tungstenite (WS2) (P6_3/mmc, #194), point defect Re_W by HSE06 (remark: the donor level of Re_W is probably too deep) → (0/+) donor level above the valence band 1.06 eV, donor ionization energy (0/+) 0.44 eV, acceptor ionization energy (-/0) 1.47 eV, (-/0) acceptor level below the conduction band 0.03 eV
RuSi4P4 (P1, #1), point defect As_P, at (0.34, 0.23, 0.76) on Wyckoff site 1a, growth optimized to form this defect by r2SCAN with HSE06 band edges → defect formation energy at mid-gap 0.10 eV
Ga2Al2AsSb3 (P3m1, #156), +2% (11-20) biaxial strain by r2SCAN → length of lattice vector a 4.314 Å, length of lattice vector c 14.35 Å, volumetric mass density 4.618 g/cm^3, avg. NN distance r_NN 2.607 Å, shortest center-to-vertex distance in the Al coordination polyhedron 2.651 Å, longest Al–X distance (X = first-shell neighbor) 2.720 Å
MoO3 (Pna2_1, #33), point defect Nb_Mo by r2SCAN with HSE06 band edges → number of unpaired electrons (q = +2) 1, number of unpaired electrons (q = +1) 0.00, number of unpaired electrons (q = -1) 0.00
Re3S5Te (Cm) by r2SCAN+D3(BJ) → DOS near E_F (about ±0.2 eV) 0.469 states/eV per atom
LaCoAsO6 (C2) by r2SCAN + spin-orbit coupling → MCA constant 0.28 MJ/m³, MAE 0.19 meV per magnetic atom, magnetic polarization J (spin only) 0.11 T
SrNi5Si3 (Cmcm, #63) by r2SCAN → bare conduction-electron plasma energy E_p 3.05 eV, lowest bare plasma energy over all polarisations 2.72 eV, lowest plasmon energy 16.35 eV, plasmonic figure of merit −ε′/ε″ at 633 nm 0.28, solar absorptance at zero transmittance 41 %, VLT (10 nm film) 29 %
FeRh4Si2 (R-3m, #166) by PBEsol → average volume per atom 13.5 A^3/atom
CdI2-type GeI2 (P-3m1, #164) by r2SCAN+rVV10 → C11 45.8 GPa, C12 11.6 GPa, C13 8.6 GPa, C33 23.7 GPa, C44 6.9 GPa, C14 -3.2 GPa
half-Heusler ErNiBi (F-43m, #216) by PBEsol+U → magnetization M 1.00 μ_B/atom
a-Zr0.54Hf0.27Ti0.19O2 by r2SCAN+rVV10 (remark: a learned potential made the glass; this method failed its lab check; its conductivities tend to be low) → κ at 300 K in the Allen-Feldman model 0.966 W/(m·K), thermal diffusivity at 300 K 0.379 mm²/s
BaLuAgSe2S (Cmcm, #63) by r2SCAN+rVV10 → E above hull 3 meV/atom, E_coh 4.89 eV/atom, volumetric mass density 6.77 g/cm^3
AgNCO (P21/m) by r2SCAN+D3(BJ) → length of lattice vector a 3.278 Å, b lattice parameter 6.144 Å, length of lattice vector c 5.594 Å, volumetric mass density 4.422 g/cm^3, avg. NN distance r_NN 1.425 Å, conventional-cell β 92.55 degrees [experiment: a = 5.474, b = 6.378, c = 3.417 Å (neutron powder diffraction, on the paper's own axes), density 4 g/cm³ (293 K)]
HfNbMnCo (F-43m) by r2SCAN → bare conduction-electron plasma energy E_p 3.76 eV, lowest plasmon energy 19.73 eV, solar absorptance at zero transmittance 43 %, VLT (10 nm film) 17 %, avg. Im ε_inter for λ from 800 to 2500 nm 28
GdNiP (P6_3/mmc, #194) by r2SCAN → number of 5d electrons per gadolinium atom in filled states 2.2, number of 4f electrons per gadolinium atom in filled states 7.1, occupied Gd 4f band centre relative to E_F -5.06 eV, number of 3d electrons per nickel atom in filled states 8.9, occupied Ni 3d band centre relative to E_F -2.00 eV, number of 3p electrons per phosphorus atom in filled states 3.9
Zn2(AsO4)(OH) (P-1, #2) by r2SCAN → C24 -2.2 GPa, C25 18.1 GPa, C26 4.1 GPa, C34 -5.4 GPa, C35 19.3 GPa, C36 5.1 GPa
Cd5ZnO6(010) surface (C2/m, #12), 9.8-Å-thick slab by PBEsol+D3 → work function 4.62 eV
rock salt GdAs by PBEsol → plasma frequency per spin channel 1.3 eV, single-spin density of states at the Fermi energy 0.063 per eV per atom, spin-resolved e–ph coupling parameter, either spin 0.09, λ_tr (each spin) 0.10
BaMg11Ag (C2/m) by r2SCAN → Im ε_inter at ħω = 0.5 eV 134, Im ε_inter at ħω = 0.75 eV 74, Im ε_inter at ħω = 1 eV 42, Im ε_inter at ħω = 1.25 eV 41, Im ε_inter at ħω = 1.5 eV 35, Im ε_inter at ħω = 2 eV 15
CsLuS2 (P6_3/mmc, #194) by HSE06 → average volume per atom 28.0 A^3/atom
Sr2CuGaO3S (P4/nmm, #129), point defect N_S, growth conditions giving the lowest defect formation energy by r2SCAN with HSE06 band edges → defect formation energy at mid-gap 3.27 eV
MgCdZn2Se2S2 (C2, #5) by PBEsol → polycrystalline longitudinal elastic wave velocity v_l 4.542 km/s, S-wave velocity of the polycrystalline material 2.236 km/s, θ_D from the mean sound velocity 263.2 K
AgCoIO6 (C2, #5) by HSE06 → magnitude of the largest Ag magnetic moment within atomic spheres 0.55 Bohr magnetons
BaIr2Sb2 (P2_1/m, #11) by r2SCAN → principal component of the electric field gradient at the barium site 2.71 ×10²¹ V/m², asymmetry parameter η of the Ba EFG tensor 0.98, Ba quadrupolar coupling constant C_Q (absolute value) 15.5 MHz, Ba NQR frequency ν_NQR (highest line) 8.90 MHz